First-principles data

Compound; Space group; Case; Method; Remark; Result; measured
R-3m BaTiF6(01-12) on I23 Bi12GeO20(110); -; -; r2SCAN+rVV10 with HSE06 band edges; -; "valence band offset (BaTiF6 relative to Bi12GeO20) -3.57 eV; conduction band offset (BaTiF6 relative to Bi12GeO20) -0.307 eV"; -
triclinic AlB2GaIn2P6; P1; -; DFT-r2SCAN; -; formation energy per atom -0.30 eV/atom; -
tetragonal GePt3Si4Y2; P-4m2; -; DFT-r2SCAN; -; formation energy per atom -0.96 eV/atom; -
trigonal AlF9Sc2; P-3m1; under biaxial strain of -0.8% in the (0001) plane; DFT-r2SCAN; -; "frequency of the lowest Γ-point optical mode (negative values denote imaginary frequencies) 44.79 cm^-1; ε∞ (isotropic average) 2.047; long-wavelength index of refraction (isotropic average) 1.431; optical anisotropy Δn (ne − no) 0.008"; -
1L GaTe/Nb(110); -; -; r2SCAN+rVV10; -; "ideal work of separation (unrelaxed) 1.34 J m⁻²; interlayer spacing at the contact 2.55 angstrom; WF of the contact 4.69 eV; vacuum-level shift ΔE_vac upon sheet adsorption -0.520 eV"; -
trigonal C5Nb2Ta2W; P3m1; -; DFT-PBEsol; -; bulk resistivity at room temperature 54.9 uOhm cm; -
orthorhombic Al10CaFe2; Cmcm; -; DFT-r2SCAN; -; volume 15.6 Å³ per atom; -
SnF4; I-43m; -; HSE06+D3; doubtful: two programs disagree under rev-vdW-DF2; "average distance from each atom to its closest neighbor 1.905 angstrom; lattice parameter a 5.190 angstrom; average Sn-site bond length (4 nearest neighbors) 1.905 angstrom"; -
trigonal Ag2MnO6Te; P-31c; -; DFT-r2SCAN; -; "crystal density 6.47 g/cm3; decomposition energy ΔEd (compound minus competing phases) -34 meV/atom; E_coh 3.94 eV/atom"; -
CuPt-ordered InGaSb2; R3m; (11-26) surface; DFT-r2SCAN; -; surface energy γ 0.56 J m⁻²; -
YInI6; C2; -; r2SCAN+rVV10; -; "Y 4d PDOS per atom integrated over occupied states 1.7; In 5s PDOS per atom integrated over occupied states 1.0; occupied In 5s band center relative to the valence band maximum -5.50 eV; In 5p PDOS per atom integrated over occupied states 1.7; I 5p PDOS per atom integrated over occupied states 5.2; occupied I 5p band center relative to the valence band maximum -1.42 eV"; -
hexagonal magnesium boron nitride; -; -; DFT-HSE06; -; calculated VBM–CBM gap 2.53 eV; -
CuHg2AlS4; I-4; -; DFT-HSE06; -; "lattice contribution to the a-axis thermal conductivity at 300 K (HSE06 + BTE) 1.36 W/m·K; HSE06 phonon thermal conductivity in the b direction at 300 K from Boltzmann transport theory 1.36 W/m·K; κL,c (300 K, BTE, HSE06) 1.32 W/m·K; Λ50 at 300 K (phonon BTE, HSE06) 87.2 nm; mean phonon thermal conductivity κph at 300 K for isotopically pure material (Boltzmann transport, HSE06) 1.35 W/m·K; τ_4ph⁻¹/τ_tot⁻¹ for heat-carrying phonons at T = 300 K (HSE06, Boltzmann equation) 29.9 %"; -
tetragonal CaCoF4; I4/mcm; -; r2SCAN+U; -; "abs(CQ) for Co 78.1 MHz; highest ν_NQR(Co) 16.7 MHz; electric field gradient Vzz at F 4.45 ×10²¹ V/m²; F quadrupolar asymmetry parameter ηQ 0.10"; -
Ca8AuP5; I-4; -; DFT-r2SCAN; -; "E above hull 0.0 meV/atom; E_coh 3.92 eV/atom; crystal density 3.31 g/cm3; DFT+SOC formation energy -1.273 eV/atom"; -
C18H14N2O4; P-1; -; r2SCAN+rVV10; -; "E above hull 194 meV/atom; E_coh 5.29 eV/atom; crystal density 1.55 g/cm3"; -
HgZnSeS; Cc; +2.4% uniaxial strain along [010], other dimensions held; DFT-r2SCAN; -; frequency of the lowest Γ-point optical mode (negative values denote imaginary frequencies) 33.01 cm^-1; -
hexagonal CoIr3(11-20) surface; P-6m2; film thickness 6.7 Å; optB88-vdW; -; calculated VBM–CBM gap 0.00 eV; -
WPt; Pmma; -; DFT-r2SCAN; -; incompressibility 322 GPa; -
rhombohedral CuFeNi2; R-3m; -; DFT-r2SCAN; -; net magnetization 0.00 μB/atom; -
MgVF5; C2/c; -; r2SCAN+U; -; net magnetization 0.00 μB/atom; -
vacancy-ordered double perovskite rubidium hexachlorostannate; -; -; r2SCAN+D3(BJ); -; low-frequency dielectric constant 6.0; -
monoclinic AgBaScSe3; P21/m; calculated at 300 K; r2SCAN+rVV10; -; "phonon frequency below which 50% of the heat is carried for a grain size of 100 nm 37 cm^-1; phonon frequency below which 90% of the heat is carried for a grain size of 100 nm 159 cm^-1"; -
rhombohedral Mg3S4Zn; R-3m; -; WC; -; formation energy per atom -1.31 eV/atom; -
CuBiW2O8; P1; -; DFT-HSE06; -; calculated direct gap Eg,dir 2.261 eV; smallest direct gap = 1.91 eV (powder, UV-visible absorption)
amorphous 46In2O3·33.6SnO2·11.7SiO2·8.8WO3; -; -; r2SCAN+rVV10; a learned potential made the glass; "dielectric constant (electronic part) 4.19; static dielectric constant ε0 15.4"; -
monoclinic Cl4IrK; C2/c; iridium-193 Mössbauer spectra; r2SCAN+rVV10; -; isomer shift (IS) at the Ir site relative to Ir metal -1.86 mm/s; -
SrxLa1−xAl4 (x = 0.5); I4/mmm; randomly substituted solid solution; DFT-r2SCAN; -; volume 21.7 Å³ per atom; -
BiSc2NbO8; Cmmm; -; DFT-r2SCAN; -; incompressibility 183 GPa; -
4H-BaCrO3; -; -; r2SCAN+U; -; "average volume of barium atoms by Bader partitioning 21.2 Å³; average volume of chromium atoms by Bader partitioning 6.8 Å³; average volume of oxygen atoms by Bader partitioning 12.1 Å³"; -
rhombohedral CuRb3Se2; R-3c; -; DFT-HSE06; -; "calculated smallest direct band-gap energy Eg,dir 2.85 eV; calculated electronic band gap Eg with SOC included 2.77 eV"; -
monoclinic C14H10O6S; P21/m; -; r2SCAN+rVV10; -; electron band mass 1.20 m0; -